First-principles data

## half-Heusler NiTbSb in F-43m
r2SCAN results
remark: 4f levels left out
energy above the hull (EAH): 0.0 meV/atom
mass per unit volume: 8.88 g/cm³
E$_{form}$ (SOC): -1.010 eV per atom

## Rh$_{3}$Sb in Pm-3m
r2SCAN results
DOS at the Fermi level (SOC included): 0.39 per eV per atom

## L12 TiPd3 in Pm-3m, -1.5% uniaxial strain along [111]
r2SCAN results
average volume per atom: 14.6 A^3/atom
observed: unstrained TiPd3 (Pm-3m): volume = 13.94 Å³/atom (diffraction)

## PbZrO3 in P21/c, at 600 K
r2SCAN results
κ$_{L}$ ∥ a (within one 100 nm grain): 1.4 W/m·K
lattice thermal conductivity κ$_{L}$ of an individual 100 nm crystallite along the b axis: 1.7 W/m·K
c-axis lattice thermal conductivity of a single 100 nm grain: 1.6 W/m·K

## I-WCu$_{2}$S$_{4}$ in I-42m
PBEsol, with HSE06's band energies results
percentage of n-type resistivity due to acoustic-phonon scattering, rounded to the nearest 5%: 35 %
electron transport lifetime τ$_{tr}$: 50 fs
electron mobility along the highest-mobility axis (full matrix elements): 65 cm2/V·s
magnitude of the Seebeck coefficient at an electron concentration of 10¹⁸ cm⁻³ in that model: 520 uV/K
m*$_{DOS}$ (electrons, HSE06 bands): 2.10 m0
basal-plane electron mobility: 65 cm2/V·s

## Al$_{2}$Ni$_{9}$Sb in P4/mmm
r²SCAN + spin-orbit coupling results
anisotropy constant K: -0.062 MJ/m³
magnetic anisotropy ΔE: -0.0067 meV per magnetic atom

## AgAl3As2Se2 in P-4m2
r2SCAN results
strongest IR peak position: 351 1/cm
intensity of the strongest IR band: 1098 km/mol
sum of IR intensities: 2305 km/mol
highest polar LO phonon frequency: 405 1/cm

## Sn (100)/1L-Sb$_{2}$Te$_{3}$ junction
r²SCAN+rVV10 results
unrelaxed work of adhesion: 0.440 J/m²
interfacial separation d$_{int}$: 3.18 angstrom
WF of the contact: 4.21 eV
ΔE$_{vac}$ on adding the sheet: 0.155 eV

## Rh5Be6Zn in Immm
r2SCAN results
volume-specific absorption cross-section σ$_{abs}$/V of a small sphere in H₂O (400–700 nm): 15 μm²/μm³
volume-specific absorption cross-section σ$_{abs}$/V of a small sphere in H₂O (700–1350 nm): 6.6 μm²/μm³

## MnLiNaI$_{3}$Br in P1
HSE06 results
electron band mass: 0.36 m0

## C10H18CuN6S2 in P-1
r²SCAN+rVV10 results
per-atom electron population of the occupied Cu(3d) states: 9.4
barycentre of the filled part of the Cu 3d band referenced to the valence band edge E$_{v}$: -3.03 eV
per-atom electron population of the occupied C(2p) states: 2.8
barycentre of the filled part of the C 2p band referenced to the valence band edge E$_{v}$: -6.36 eV
per-atom electron population of the occupied N(2p) states: 3.2
barycentre of the filled part of the N 2p band referenced to the valence band edge E$_{v}$: -5.45 eV

## MoZnCa$_{2}$O$_{6}$ in P2$_{1}$/c, at 300 K
r2SCAN results
frequency ω at which the normalized cumulative κ$_{L}$ reaches 50%: 78 1/cm
frequency ω at which the normalized cumulative κ$_{L}$ reaches 90%: 212 1/cm

## CaP$_{2}$O$_{6}$ in Cc, Na$_{Ca}$, site 4a at 0 0.05 0
r²SCAN with HSE06 band edges results
remark: further charges may be stable
acceptor level (-/0) above E$_{v}$: 2.02 eV
acceptor level (-/0) below E$_{c}$: 5.68 eV

## zinc-blende MgSe in F-43m, +1.6% biaxial strain in the (001) plane
PBEsol results
energy difference ΔE with respect to the unstrained lattice: 1.567 meV/atom
average in-plane stress (tensile positive): 0.597 GPa

## AlTi2VO6 in P1
r²SCAN+U results
per-atom electron population of the occupied O(2p) states: 5.0
barycentre of the filled part of the O 2p band referenced to the valence band edge E$_{v}$: -5.36 eV

## PdMoW$_{2}$ in P4/mmm
HSE06 results
calculated bandgap: 0.00 eV

## tetragonal YOF, V$_{O}$
HSE06 results
remark: further charges may be stable
double acceptor level (2-/-) above E$_{v}$: 6.19 eV
double acceptor level (2-/-) below E$_{c}$: 0.44 eV

## Sr2HfTaO6 in P21/c
r²SCAN+rVV10 results
plasma frequency along the a axis: 3.44 eV
b-axis plasma energy ħω_p: 3.46 eV
intraband plasma frequency for c-axis polarisation: 3.57 eV
maximum plasma frequency over all directions: 3.57 eV

## Hg2Ge2AsP3 in C2, at 300 K
r2SCAN results
ω at 50% κ$_{ph}$ accumulation (100 nm grains): 48 1/cm
ω at 90% κ$_{ph}$ accumulation (100 nm grains): 140 1/cm

## Hg$_{2}$MgS$_{3}$ in Cmc2$_{1}$
r²SCAN+rVV10 results
energy above the hull (EAH): 53 meV/atom
cohesive energy E$_{c}$: 2.76 eV per atom
mass per unit volume: 5.90 g/cm³
E$_{form}$ (SOC): -0.682 eV per atom

## Ti$_{7}$Sr$_{5}$O$_{19}$ in Pmma
r²SCAN+U results
average volume per atom: 11.8 A^3/atom

## CoBaO$_{2}$Br in Cmcm
r²SCAN+U results
principal EFG component V$_{zz}$ at the Br site: 1.82 ×10²¹ V/m²
EFG asymmetry (Br): 0.12
Br NQCC (absolute value): 13.6 MHz
highest nuclear quadrupole resonance frequency of bromine: 6.79 MHz

## NiAg in P4/mmm
v2-sregTM results
density of electronic states g(E) within roughly 0.2 eV on either side of the Fermi level: 1.078 states/eV per atom
mean Fermi velocity ⟨v$_{F}$⟩: 3.181 10⁵ m/s
spin polarization near the Fermi level: -63.50 %
maximum site-projected spin moment: 0.357 Bohr magnetons

## C$_{12}$H$_{14}$N$_{2}$NiO$_{4}$ in C2/c
r²SCAN+rVV10 results
electron band mass: 14.00 m0